Computed values

PBEsol+DMFT gives YLuTi2O6 (P-3m1) (on the lattice of YLuAl2O6) a linear specific heat coefficient γ of 32.85 mJ/(mol K²).
r²SCAN+rVV10 predicts that Ta2PtS6 (C2/m) has an E above hull of 0.0 meV atom⁻¹, an E_coh per atom of 5.58 eV/atom, a density of states at the Fermi energy of 0.11 per eV per atom, a Sommerfeld constant without mass enhancement of 2.43 mJ/(mol K²), a density of 7.10 g cm⁻³ and a ΔHf (incl. SOC) of -0.985 eV/atom.
r²SCAN+rVV10 predicts that non-crystalline Sb5Se72Te23 (remark: a learned potential made the glass) has a vibrational entropy (300 K) of 5.60 k_B per atom and a zero-point energy of 21.4 meV atom⁻¹.
DFT-r2SCAN predicts that Mn3CoAs2 (P-4m2) has an E above hull of 16 meV atom⁻¹, an E_coh per atom of 3.71 eV/atom, a density of states at the Fermi energy of 0.29 per eV per atom, a Sommerfeld constant without mass enhancement of 4.08 mJ/(mol K²) and a density of 6.94 g cm⁻³.
DFT-r2SCAN predicts that TlV2O6 (C2/m) has an E above hull of 72 meV atom⁻¹, an E_coh per atom of 5.25 eV/atom, a density of states at the Fermi energy of 0.38 per eV per atom, a Sommerfeld constant without mass enhancement of 8.10 mJ/(mol K²), a density of 5.12 g cm⁻³ and a ΔHf (incl. SOC) of -2.071 eV/atom.
DFT-r2SCAN gives rhombohedral Ni3S2 an electron-phonon interaction constant λel-ph of 0.17, a share of the total EPC constant due to the three lowest-frequency phonon branches of 23 %, a critical temperature for superconductivity of 0.00 K, an anisotropic Tc of 0.00 K, a phonon-enhanced Sommerfeld coefficient of 5.6 mJ/(K² mol of formula units) and a density of states at the Fermi level for both spins of 0.41 per eV per atom. Measurements on it find a Sommerfeld coefficient of 8.1 mJ/(mol K²) (at low temperatures, by heat-pulse calorimetry).
DFT-r2SCAN gives Y2CoRh (P4/mmm) an E above hull of 37 meV atom⁻¹, an E_coh per atom of 5.10 eV/atom, a density of states at the Fermi energy of 0.17 per eV per atom, a Sommerfeld constant without mass enhancement of 1.60 mJ/(mol K²) and a density of 7.14 g cm⁻³.
DFT-r2SCAN predicts that SrGa2Al4 (Cmmm) has an E above hull of 69 meV atom⁻¹, an E_coh per atom of 3.36 eV/atom, a density of states at the Fermi energy of 0.39 per eV per atom, a Sommerfeld constant without mass enhancement of 6.44 mJ/(mol K²) and a density of 4.02 g cm⁻³.
PBEsol+DMFT gives Co2C (Pnnm) a linear specific heat coefficient γ of 9.612 mJ/(mol K²).
DFT-r2SCAN gives YZrZn2 (P4/mmm) an E above hull of 67 meV atom⁻¹, an E_coh per atom of 3.48 eV/atom, a density of states at the Fermi energy of 0.66 per eV per atom, a Sommerfeld constant without mass enhancement of 6.24 mJ/(mol K²) and a density of 6.33 g cm⁻³.
DFT-r2SCAN gives Y6Ag5Ga (Cmmm) an E above hull of 9 meV atom⁻¹, an E_coh per atom of 3.88 eV/atom, a density of states at the Fermi energy of 0.56 per eV per atom, a Sommerfeld constant without mass enhancement of 16.0 mJ/(mol K²) and a density of 6.67 g cm⁻³.
r²SCAN+rVV10 predicts that CaGe2P2 (R-3m) has an E above hull of 87 meV atom⁻¹, an E_coh per atom of 3.99 eV/atom, a density of states at the Fermi energy of 0.07 per eV per atom, a Sommerfeld constant without mass enhancement of 0.80 mJ/(mol K²) and a density of 4.02 g cm⁻³.